Simulation summary

triclinic ordered TiP$_2$Te$_{0.5}$Se$_{5.5}$ (P1, triclinic) was studied in r2SCANh, where its volume per atom equals 30.5 Å3/atom. hexagonal Sr$_3$Bi$_2$Al$_2$O$_3$ (P6$_3$, hexagonal) was studied in r2SCANh, where its volume per atom equals 25.0 Å3/atom. orthorhombic NdAsS (Pnma, orthorhombic) was studied in r2SCAN+rVV10, where its volume per atom equals 22.6 Å3/atom. TlUCl4 (C2/c) was studied in r2SCAN+U, where its volume per atom equals 30.9 Å3/atom. orthorhombic ScFeC (Cmmm, orthorhombic) was studied in r2SCAN, where its volume per atom equals 12.8 Å3/atom. tellurantimony (Sb$_2$Te$_3$) was studied in r2SCAN+rVV10, where its volume per atom equals 33.0 Å3/atom. In experiments on it, the volume is 31.97 Å³/atom (302 K, diffraction). Within r2SCAN, rhombohedral PdHgF$_6$ (R$\bar{3}$, rhombohedral) is found to have a volume per atom of 13.8 Å3/atom. monoclinic ordered Sr$_{0.5}$Ca$_{0.5}$S$_2$ (P2/c, monoclinic) was studied in SevenNet-0 (machine-learned potential), where its volume per atom equals 25.4 Å3/atom.